PdK2Br4 [P4/mmm] by PET-OMAD-S (machine-learned potential) => entropy at 298.15 K 327.60 J/(mol K)
3R-AlCuO2, at 6 gigapascals by PET-OMAD-S (machine-learned potential) => entropy at 298.15 K 64.68 J/(mol K); vs expt.: AlCuO2 (R-3m) at ambient pressure: standard entropy 67 J/(mol K) (298 K)
TlYS2 [R-3m] by PET-OMAD-S (machine-learned potential) => entropy at 298.15 K 158.12 J/(mol K)
AlGaN2 [R3m] by PET-OMAD-S (machine-learned potential) => entropy at 298.15 K 53.60 J/(mol K)
hexagonal-diamond Ge by PBEsol => entropy at 298.15 K 32.47 J/(mol K); vs expt.: Ge (Fd-3m): standard entropy 31 J/(mol K) (298 K)
InLiSe2 [R-3m] by PBEsol => entropy at 298.15 K 150.44 J/(mol K); vs expt.: InLiSe2 (Pna21): standard entropy 146.6 J/(mol K) (298.15 K, adiabatic calorimetry)
PtRb2C2 [P-3m1] by PET-OMAD-S (machine-learned potential) => entropy at 298.15 K 189.90 J/(mol K)
AlB2-type TiB2 [P6/mmm], at 5 gigapascals by PBEsol => entropy at 298.15 K 26.163 J/(mol K); vs expt.: TiB2 (hexagonal, P6/mmm) at ambient pressure: standard entropy 28.5 J/(mol K) (298 K)
CdKSb [P4/nmm] by PBEsol => entropy at 298.15 K 139.71 J/(mol K)
AlB2-type HfB2 [P6/mmm], at 10 GPa by PBEsol => entropy at 298.15 K 39.54 J/(mol K); vs expt.: HfB2 (P6/mmm) at ambient pressure: standard entropy 10.2 cal/(mol K) (298 K)
CaMg2Bi2 [P-3m1], at 2 GPa by PET-OMAD-S (machine-learned potential) => entropy at 298.15 K 194.25 J/(mol K)
Al2PAs [R-3m] by PBEsol => entropy at 298.15 K 118.16 J/(mol K)